Calculated properties

crystal; space group; system; experiment; functional; remark; top zone-centre optical mode [cm-1]
NaNbO3; Pmc21; -; -; r2SCAN+rVV10; without LO-TO splitting; 919
elpasolite cesium sodium yttrium fluoride; -; -; highest zone-centre phonon = 468 cm⁻¹; DFT (PBEsol); without LO-TO splitting; 470
Cs2SiF6 (caesium hexafluorosilicate); Fm-3m; -; highest zone-centre phonon = 723 cm⁻¹ (powder, infrared absorption in Nujol mull); DFT (PBEsol); without LO-TO splitting; 709
Pt2Cu3 intermetallic; P-3m1; -; -; r2SCAN meta-GGA; without LO-TO splitting; 253
cesium yttrium zinc selenide CsYZnSe3; Cmcm; -; -; r2SCAN+rVV10; without LO-TO splitting; 240
Cs2Sr2W3O12; C2; -; -; r2SCAN meta-GGA; without LO-TO splitting; 947
ordered Ga0.25Al0.75N; P-4m2; under uniaxial strain of +3% in the [001] direction, other dimensions fixed; -; PET-OMAD-S (machine-learned potential); without LO-TO splitting; 785
tantalum tungsten nitride Ta2WN3; P-62m; -; -; DFT (PBEsol); without LO-TO splitting; 675
SrMoSe4; I41/a; -; -; DFT (PBEsol); without LO-TO splitting; 349
LaHg2; P6/mmm; -; -; DFT (PBEsol); without LO-TO splitting; 120
Th2Si(P2O7)3; P2_1; -; -; r2SCAN meta-GGA; without LO-TO splitting; 1286
ordered Ga0.5In0.5Sb; C222; -; -; DFT (PBEsol); without LO-TO splitting; 153
ordered ZnS0.5Te0.5; P3m1; -; -; PET-OMAD-S (machine-learned potential); without LO-TO splitting; 295
hafnium tungsten aluminum carbide HfWAlC; P-6m2; -; -; DFT (PBEsol); without LO-TO splitting; 674
CsNaHfF6; F-43m; -; -; r2SCAN meta-GGA; without LO-TO splitting; 583
ordered CdS0.5Te0.5; P3m1; -; -; PET-OMAD-S (machine-learned potential); without LO-TO splitting; 257